Calculated properties

At the DFT (r2SCAN) level, CaGaO(BO3) (space group Ccc2) shows a formation energy of -2.70 eV per atom.

At the rMS-RPBEl level, Ag2BiGaSe4 (space group C2/m) (remark: doubtful: it includes the strain energy of another functional's geometry) shows a formation energy of -0.15 eV per atom.

At the DFT (LDA) level, Sr3Cu2AgAs3 (space group R32) (remark: doubtful: it includes the strain energy of another functional's geometry) shows a formation energy of -0.79 eV per atom.

According to DFT (r2SCAN), LiAg2(BF4)F2 (space group P1) has a formation energy of -2.32 eV per atom.

According to r2SCAN+rVV10, AcBrCl2 (space group Pm) has a formation energy of -2.77 eV per atom.

At the DFT-PBEsol level, CdAl4As4Se (space group R3m) shows a formation energy of -0.45 eV per atom.

At the DFT (r2SCAN) level, Hf4Ta4GeSi8As3SeS3 (space group P4mm) shows a formation energy of -0.85 eV per atom.

At the r2SCAN+U+rVV10 level, BaMnBr4 (space group I41/amd) shows a formation energy of -1.82 eV per atom.

According to DFT-PBEsol, VCrB (space group Ima2) has a formation energy of -0.52 eV per atom.

At the PET-MAD-S 1.6 (machine-learned potential) level, SrMg2InSn (space group I4mm) shows a formation energy of -0.48 eV per atom.

At the r2SCAN+rVV10 level, LuInV2O8 (space group I-4m2) shows a formation energy of -2.77 eV per atom.

According to BLYP, Mn2Cd5Ga (space group Pbam) (remark: doubtful: it includes the strain energy of another functional's geometry) has a formation energy of 0.18 eV per atom.

At the r2SCAN+U level, Ni3TeO6 (space group R-3) shows a formation energy of -1.22 eV per atom. Experiment gives Ni3TeO6 (R3) a formation enthalpy of -1265 kJ/mol (powder, 298 K, transpiration vapour pressure).

At the DFT-PBEsol level, Ba3La3LuO9 (space group R3) shows a formation energy of -3.16 eV per atom.

At the DFT (r2SCAN) level, NbNiP2 (space group P63/mmc) shows a formation energy of -0.81 eV per atom.

According to DFT (r2SCAN), Bi2(SeO3)2(SeO4) (space group C2/c) has a formation energy of -1.01 eV per atom.

At the DFT (r2SCAN) level, Bi3HfNbO9 (space group P21) shows a formation energy of -2.26 eV per atom.

According to SevenNet-l3i5+D3(BJ) (machine-learned potential), CaHfO3 (space group R-3) has a formation energy of -3.47 eV per atom. Measurements on CaHfO3 (Pnma) find a formation enthalpy of -425.1 kcal/mol (298 K).

According to DFT (r2SCAN), ScNbO4 (space group C2/m) has a formation energy of -3.35 eV per atom.

According to r2SCAN+D3(BJ)-ATM, Bi3ScS3Te3 (space group Pm) has a formation energy of -0.77 eV per atom.

At the DFT (r2SCAN) level, WSnO4 (space group Cmmm) shows a formation energy of -1.78 eV per atom. Experimentally, WSnO4 (phase not stated) has a formation enthalpy of -1163 kJ/mol (298 K).

According to DFT-PBEsol, LiMnPO5 (space group P-1) has a formation energy of -2.14 eV per atom.

According to DFT (r2SCAN), La3Pd4Ag2 (space group C2/m) has a formation energy of -0.64 eV per atom.

At the PET-OMat-S (machine-learned potential) level, Mg5HgS2Te4 (space group P3m1) shows a formation energy of -0.88 eV per atom.

According to r2SCAN+U, KNaV4O9·2H2O (space group C2/c) has a formation energy of -2.07 eV per atom.

According to DFT (r2SCAN), Y2NiSb2 (space group P63/mmc) has a formation energy of -1.09 eV per atom.

According to DFT (r2SCAN), BaMgH4 (space group Cmcm) has a formation energy of -0.50 eV per atom.

At the hybrid DFT (HSE06) level, CaZr2Pd2 (space group I4/mmm) shows a formation energy of -0.48 eV per atom.

According to r2SCAN+rVV10, Cs2Be2S3 (space group C2/c) has a formation energy of -1.32 eV per atom.

At the r2SCAN+rVV10 level, LiGaI3 (space group P21/m) shows a formation energy of -0.88 eV per atom.

According to r2SCAN+rVV10, SrCaAgTe3 (space group Cmcm) has a formation energy of -1.24 eV per atom.

At the vdW-DF3-opt2 level, langbeinite Tl2Cd2(SO4)3 shows a formation energy of -1.42 eV per atom.